First-principles data

With DFT-r2SCAN, we obtain for intermetallic La8RuRh2Ir in P2/m a free-carrier plasma frequency of 2.61 eV, a r.m.s. Fermi speed of 3.40 ×10⁵ m/s, a ρ·λ of 26.1 ×10⁻¹⁶ Ω m², a lowest Drude plasma frequency of 2.37 eV, a ħω_p (max) of 2.79 eV and an electrical resistivity times electron mean free path (ρ·λ) for transport along the best axis of 23.4 ×10⁻¹⁶ Ω m².
Calculations on ordered CuBr0.5Cl0.5 in I-42d with r2SCAN shifted to the HSE06 gap yield a theoretical blueshift of the absorption onset from the bandgap of 0.01 eV, a photon energy at which the direct absorption coefficient reaches 10 μm⁻¹ of 4.64 eV, an optical absorption coefficient for vertical transitions at a wavelength of 589 nm of 0.00 per μm and an ideal solar cell efficiency for a 0.5 μm thick absorber with direct absorption only of 15.6 %.
With DFT-PBEsol, we obtain for Si5C in P3m1 a volume of 16.6 Å³ per atom.
With DFT-PBEsol, we obtain for CaMg3Se4 (calcium magnesium selenide) in Pm-3m a vL (polycrystal) of 5.274 km s⁻¹, a speed of sound (shear waves, polycrystal) of 3.123 km s⁻¹ and a θD from the mean sound velocity of 369.4 K.
Calculations on a dilute Mo solute in NiPdSi2 in P21/m with DFT-r2SCAN (remark: it replaces Ni) yield a solution energy referenced to the solute chemical potential at saturation of 1.25 eV and a ΔV of 6.8 Å³ per solute atom.
With r2SCAN+D3(BJ), we obtain for NbTi2Se6 (niobium titanium selenide) in R-3 a density ρ of 5.604 g/cm^3, an average nearest-neighbor distance of 2.556 Å, an a-axis lattice constant of 6.085 Å, a c-axis lattice parameter of 18.36 Å and an average nearest-neighbor distance at the 6-coordinate Nb site of 2.585 Å.
With DFT-r2SCAN, we obtain for MgFe2NiC (magnesium iron nickel carbide) in P4/mmm a ΔHf of 0.05 eV atom⁻¹.
With DFT-r2SCAN, we obtain for LiTiOF in Cc (without spin polarization) a density ρ of 4.03 g/cm^3, an E_coh of 5.02 eV atom⁻¹ and an electronic DOS g(EF) of 0.378 per eV per atom.
Calculations on Hf3TiCN3 in I4mm with DFT (LDA) (remark: doubtful: it includes the strain energy of another functional's geometry) yield a ΔHf of -1.91 eV atom⁻¹.
With DFT-HSE06, we obtain for half-Heusler VRuSb a theoretical smallest direct gap of 1.74 eV.
With r2SCAN+U shifted to the HSE06 gap, we obtain for BiNiSbO6 in P42nm a theoretical blueshift of the absorption onset from the bandgap of 0.60 eV, a photon energy at which the direct absorption coefficient reaches 10 μm⁻¹ of 2.94 eV, an optical absorption coefficient for vertical transitions at a wavelength of 589 nm of 1.5 per μm and an ideal solar cell efficiency for a 0.5 μm thick absorber with direct absorption only of 18.9 %.
With DFT-r2SCAN, we obtain for intermetallic Mn2Fe2Ni in I4mm (-0.5% [001] uniaxial strain) (remark: without LO-TO splitting) a highest-frequency Γ mode without LO–TO splitting of 303 cm⁻¹.
Calculations on Sm2Rh6BC in Fm-3m with PET-OMat-S (machine-learned potential) yield a bulk modulus B of 187 GPa.
Calculations on Ti2Bi3Sb (titanium bismuth antimonide) in Fmm2 with DFT-r2SCAN yield a d ln μ/d ln V of the magnetic moment μ of 5.46 and an inverse volume compressibility of 75.1 GPa.
With r2SCAN+rVV10 with HSE06 band edges, we obtain for the interface between Pd(111) and LiF(110) (rock salt structure) a Schottky barrier to the conduction band of 6.66 eV.
Calculations on intermetallic Sc3Fe7Ga2 in R-3m with DFT-r2SCAN yield a NN Fe–Fe separation of 2.45 Å, a dNN(Fe–Ga) of 2.48 Å, a dNN(Sc–Fe) of 2.87 Å and a dNN(Sc–Ga) of 2.91 Å.
With DFT-HSE06, we obtain for a defect pair of Al at the Zr position and the O vacancy (Al_Zr–V_O) in ordered Hf0.5Zr0.5O2 in Pc (modeled as an ordered alloy) a pairing energy (> 0 is attractive) for (Al_Zr–V_O)²⁺ from Al_Zr⁰ + V_O²⁺ of 0.82 eV, a pairing energy (> 0 is attractive) for (Al_Zr–V_O)⁺ from Al_Zr⁻ + V_O²⁺ of 1.15 eV, a pairing energy (> 0 is attractive) for (Al_Zr–V_O)⁰ from Al_Zr⁻ + V_O⁺ of 0.78 eV, a pairing energy (> 0 is attractive) for (Al_Zr–V_O)⁻ from Al_Zr⁻ + V_O⁰ of 0.28 eV and a pairing energy (> 0 is attractive) for (Al_Zr–V_O)³⁻ from Al_Zr⁻ + V_O²⁻ of -0.42 eV.
Calculations on Rb6MoP4 (rubidium molybdenum phosphide) in P63mc with r2SCAN+rVV10 yield an effective mass of electrons of 2.10 m_0.
With r2SCAN+rVV10 with HSE06 band edges, we obtain for Ni at the Ga position (Ni_Ga) in CaGa2Se4 (calcium selenogallate) in I422 (growth conditions giving the lowest defect formation energy) a defect formation energy ΔHD,q (q = +2, EF = EV) of 1.43 eV, a defect formation energy ΔHD,q (q = +1, EF = EV) of 1.09 eV, a defect formation energy ΔHD,q (q = 0, EF = EV) of 1.25 eV, a defect formation energy ΔHD,q (q = -1, EF = EV) of 2.19 eV, a defect formation energy ΔHD,q (q = -2, EF = EV) of 4.51 eV and a defect formation energy ΔHD,q (q = -3, EF = EV) of 7.88 eV.
With HSE06@PBE, we obtain for defect chalcopyrite mercury gallium selenide in I-4 (+3% [001] uniaxial strain) a theoretical Eg^dir of 1.745 eV. Experimentally, unstrained HgGa2Se4 (thiogallate, I-4) has a smallest direct gap of 1.95 eV (300 K, optical).
With HSE06 + spin-orbit coupling, we obtain for n-type carriers in HfSeS in P3m1 a maximum PF/τ at 300 K with a Seebeck coefficient of at least 100 μV/K in magnitude of 30 ×10¹⁰ W/(m K² s).
Calculations on the AlGaN2(0001)/ZrIr2 interface with DFT-r2SCAN yield a specific interfacial energy of 1.34 J m-2.
Calculations on NaMnF4 (sodium manganese fluoride) in P21/c with r2SCAN+U yield a phonon contribution to the Helmholtz free energy (T = 50 K) of 51 meV per atom, a phonon contribution to the Helmholtz free energy (T = 100 K) of 49 meV per atom, a phonon contribution to the Helmholtz free energy (T = 200 K) of 37 meV per atom, a phonon contribution to the Helmholtz free energy (T = 298 K) of 15 meV per atom, a phonon contribution to the Helmholtz free energy (T = 600 K) of -88 meV per atom and a phonon contribution to the Helmholtz free energy (T = 1000 K) of -284 meV per atom.
Calculations on AcCuTe2 (actinium copper telluride) in P21/c with r2SCAN+rVV10 yield a net spin moment of 0.00 μB per atom.
Calculations on Hg2BiI in P-4m2 (no spin) with r2SCAN+rVV10 yield a volume of 39.4 Å³ per atom.
Calculations on Yb2(SeO4)3 in P21/c with DFT-r2SCAN yield a depth of the opposite-spin VBM below the overall VBM of 0.37 eV and an E_CBM(opposite spin) − E_CBM of 3.48 eV.
Calculations on Mn3GeC in Cmcm with DFT-r2SCAN yield a volume of 11.8 Å³ per atom. In experiments on Mn3GeC (I4/mcm), the volume is 11.68 Å³/atom (diffraction).
Calculations on PuRuB4 (plutonium ruthenium boride) in Cmmm with PET-OMat-S (machine-learned potential) (remark: not the ground state) yield a volume of 10.2 Å³ per atom.
With DFT-r2SCAN, we obtain for YIrSbO in P4/nmm a bulk resistivity times mean free path along the axis where the product is largest of 218 ×10⁻¹⁶ Ω m².
With DFT (LDA), we obtain for intermetallic MgScPdNi in F-43m a DOS near EF (about ±0.2 eV) of 0.624 states/eV per atom and a ⟨vF⟩ of 5.544 10⁵ m/s.
Calculations on Rb2Mg2BiAs in P4mm with r2SCAN+rVV10 yield an electron effective mass for density of states calculations of 0.13 m_0, a conduction band effective density of states Nc at 300 K of 1.2e+18 cm⁻³, an energy separation to the next conduction band of 0.54 eV, an effective mass of a hole (m*h) of 0.57 m_0, a DOS effective mass m*_DOS (holes) of 2.1 m_0 and a hole effective density of states (Nv) at 300 K of 7.7e+19 cm⁻³.
Calculations on MnPo in F-43m with r2SCAN+rVV10 yield a bulk modulus B of 37 GPa.